What is the atomic electron affinity of manganese (Mn)? It is zero or negative, since the atom doesn't bind an extra electron. In the gas phase, silver (Ag) has an atomic electron affinity of 126 kJ/mol as a free atom. The atomic electron affinity of the rubidium (Rb) atom is 47 kJ/mol. Praseodymium (Pr) has an atomic electron affinity of 11 kJ/mol. The element antimony (Sb) has an atomic electron affinity of 101 kJ/mol. For niobium (Nb), the atomic electron affinity is 89 kJ/mol. The atomic electron affinity of the oxygen (O) atom is 141 kJ/mol. Tables give the atomic electron affinity of scandium (Sc) as 17 kJ/mol. Strontium (Sr)'s atomic electron affinity is 5.0 kJ/mol. Tables give the atomic electron affinity of terbium (Tb) as 13 kJ/mol.